Q: What does DFT (r2SCAN) give for calcium platinum fluoride (CaPtF<sub>6</sub>) (space group C2/m, #12)?
A: The formation energy from the elements is -2.6 eV per atom.

Q: What does DFT (r2SCAN) give for ZrGa (space group P4/mmm)?
A: The density of states within about 0.2 eV of the Fermi energy is 0.589 states/eV per atom, the average electron speed at the Fermi level is 6.087 10⁵ m/s, the polarization-averaged intraband plasma energy is 5.963 eV, the in-plane Drude plasma frequency is 6.432 eV, the intraband plasma energy for polarisation parallel to the c axis is 4.890 eV and the ⟨ρλ⟩ (orientational average) is 9.577 10⁻¹⁶ Ω m².

Q: What does r2SCAN+rVV10 give for C<sub>26</sub>H<sub>28</sub>O<sub>2</sub>S<sub>4</sub> (space group P-1, #2)?
A: The effective mass of holes at 5° to the b-axis is 0.54 mₑ and the effective hole mass along a direction 2° from the a axis is 5.5 mₑ.

Q: What does AM05 give for cobalt ruthenium palladium silicide (CoRu<sub>3</sub>Pd<sub>4</sub>Si<sub>4</sub>) (space group I-42m, #121) (remark: doubtful: it includes the strain energy of another functional's geometry)?
A: The formation energy from the elements is -0.4 eV per atom.

When Cu6Sn5 (C2/c) is measured, the shear modulus is 32.68 GPa (293 K, from Young's modulus and Poisson's ratio measured in compression), the Young's modulus is 130 GPa (nanoindentation) and the Poisson's ratio is 0.31 (ultrasonic pulse-echo).
Q: What does AM05 give for Cu6Sn5 (space group C2/c)?
A: The modulus of elasticity in shear (isotropic) is 44.2 GPa, the E (polycrystalline average) is 115 GPa, the aggregate Poisson's ratio is 0.299, the C<sub>11</sub> is 161 GPa, the C<sub>12</sub> is 64.0 GPa and the C<sub>13</sub> is 60.5 GPa.

Task: estimate the BEEF-vdW result for strontium magnesium sulfide (SrMg<sub>3</sub>S<sub>4</sub>) (space group Cmmm, #65) (remark: without LO-TO splitting).
Answer: highest phonon wavenumber at q = 0 (without LO–TO splitting) 309 cm-1

Q: What does DFT (r2SCAN) give for BaEuF5 (space group C2/c)?
A: The net spin moment is 0.0 μB per atom.

Task: estimate the DFT (r2SCAN) result for intermetallic YAg<sub>3</sub> (space group Pm-3n, #223).
Answer: closest Ag–Ag contact distance 2.72 Å and shortest Y–Ag bond length 3.04 Å

Task: estimate the DFT (r2SCAN) result for Ag1 Cl2 F4 Ir1 (space group C2/m, #12).
Answer: electron occupation of the 2p subshell per fluorine atom 5.5 and E<sub>F</sub>-referenced center of mass of the occupied F 2p partial DOS -4.41 eV

Task: estimate the DFT (r2SCAN) result for As2 Ga1 Na1 Si3 (space group R3m, #160).
Answer: B<sub>0</sub> 51 GPa

Task: estimate the hybrid DFT (HSE06) result for strontium palladium selenide (Sr<sub>2</sub>PdSe) (space group R-3m, #166) (fixed Ba<sub>2</sub>PdSe cell).
Answer: calculated min. direct gap 0.969 eV

Experiment gives LaNbO4 (C2/c) a static permittivity of 19.3 (microwave dielectric ceramic).
Q: What does DFT (r2SCAN) give for lanthanum niobium oxide (LaNbO<sub>4</sub>) (space group Cmc2<sub>1</sub>, #36)?
A: The ε(0) is 190.